Computed values

At the optB86b-vdW level, pyrite-type NiS2 shows a spin moment of Ni of 0.53 μB. In experiments on it, the ordered moment is 1.17 μB (for Ni, 4.2 K, neutron powder diffraction).
At the BLYP level, NiSO4 (space group Cmcm) shows a spin moment of Ni of 1.58 μB. In experiments on it, the ordered moment is 2.1 μB (CrVO4 type, for Ni, neutron diffraction).